Computed values

Formula; Symmetry; System; Theory; Energy of Mn²⁺'s emission [eV]
Ca2ZnF6; P-31m; -; a hybrid's calculation of manganese's light (HSE06 ΔSCF on r²SCAN+U's structure, scaled to measurement); 2.256
K2ZnF4; I4/mmm; -; a hybrid's calculation of manganese's light (HSE06 ΔSCF on r²SCAN+U's structure, scaled to measurement); 2.056
Mg2GaPN4; Pmn21; -; a hybrid's calculation of manganese's light (HSE06 ΔSCF on r²SCAN+U's structure, scaled to measurement); 1.801
SrCa2Br2F4; I4/mmm; -; a hybrid's calculation of manganese's light (HSE06 ΔSCF on r²SCAN+U's structure, scaled to measurement); 2.35
Sr2SbAs3O12; C2/m; ion: Mn2+, site: Sr; a hybrid's calculation of manganese's light (HSE06 ΔSCF on r²SCAN+U's structure, scaled to measurement); 2.52
double perovskite Ca3WO6; -; -; a hybrid's calculation of manganese's light (HSE06 ΔSCF on r²SCAN+U's structure, scaled to measurement); 1.842
CaLaBiO2F4; P3m1; ion: Mn2+; a hybrid's calculation of manganese's light (HSE06 ΔSCF on r²SCAN+U's structure, scaled to measurement); 2.41
Ca2Mg2ThGe3O12; I41/acd; -; a hybrid's calculation of manganese's light (HSE06 ΔSCF on r²SCAN+U's structure, scaled to measurement); 1.7
MgSnTeO6; P-31c; -; a hybrid's calculation of manganese's light (HSE06 ΔSCF on r²SCAN+U's structure, scaled to measurement); 2.185